Simulation summary

When NiGeTe$_4$ in P2/m is calculated with r2SCAN+rVV10, the real relative permittivity (n² − k²) at 633 nm is -5.1 and the imaginary dielectric function ε$_2$(633 nm) is 16. When Tl2SnS3 in C2/m is calculated with r2SCAN+rVV10, the distance between the nearest tin and sulfur atoms is 2.37 Å and the distance between the nearest thallium and sulfur atoms is 3.11 Å. We ran r²SCAN on YZrO$_3$ in C2 and found that its elastic tensor component C$_{11}$ is 290 GPa, its elastic tensor component C$_{12}$ is 115 GPa, its elastic tensor component C$_{13}$ is 118 GPa, its elastic tensor component C$_{22}$ is 274 GPa, its elastic tensor component C$_{23}$ is 109 GPa and its elastic tensor component C$_{33}$ is 267 GPa. We ran r2SCAN+SOC on powellite (calcium molybdate) and found that its average volume per atom is 13.0 A^3/atom. In the lab, it shows a volume of 12.98 Å³/atom (diffraction).